Laboratory data

NaCrS2 (R-3m, hexagonal axes, Z = 3, powder, synchrotron X-ray diffraction) by measurement -> cell volume V 208.5 Å³
BaHo2CoO5 (Pnma, Z = 4, single crystal, single-crystal X-ray diffraction) by measurement -> cell volume V 495.1 Å³
TiH2 (face-centered cubic, Fm-3m, 12 atoms per cell, hydrogen-rich phase, composition presumed TiH2) by measurement -> cell volume V 88.72 Å³
Mg2GeO4 (spinel, Fd-3m, Z = 8, neutron powder diffraction) by measurement -> cell volume V 561.5 Å³
CaMn2P2 (P-3m1, Z = 1, X-ray diffraction) by measurement -> cell volume V 99.5 Å³
Sr3NbFe3Si2O14 (P321, 23 atoms per cell, 295 K, X-ray powder diffraction) by measurement -> cell volume V 302.9 Å³
C8H5BrF2N3O (P-1, Z = 2, 293 K, diffraction) by measurement -> cell volume V 475.1 Å³
K2Au3 (Immm, Z = 2, single crystal, 291 K, single-crystal X-ray diffraction) by measurement -> cell volume V 266 Å³
ZnTeH4N2 (P21, Z = 2, 293 K, diffraction) by measurement -> cell volume V 210.4 Å³
BaFe2S2O (Pmmn, 12 atoms per cell, 1.8 K, neutron powder diffraction) by measurement -> cell volume V 246.2 Å³
NaWO3 (perovskite, Pm-3m, 5 atoms per cell) by measurement -> cell volume V 57.51 Å³
RbYbS2 (R-3m, hexagonal axes, Z = 3, 293 K, diffraction) by measurement -> cell volume V 313.4 Å³
GaCr (R-3m, hexagonal axes, 78 atoms per cell, X-ray powder diffraction refinement) by measurement -> cell volume V 1075 Å³
MnSbPd (F-43m, 12 atoms per cell, diffraction) by measurement -> cell volume V 241.9 Å³
Rb2TiCl6 (Fm-3m, Z = 4, diffraction) by measurement -> cell volume V 976.8 Å³
SmH2 (CaF2 type, Fm-3m, 12 atoms per cell) by measurement -> cell volume V 156.8 Å³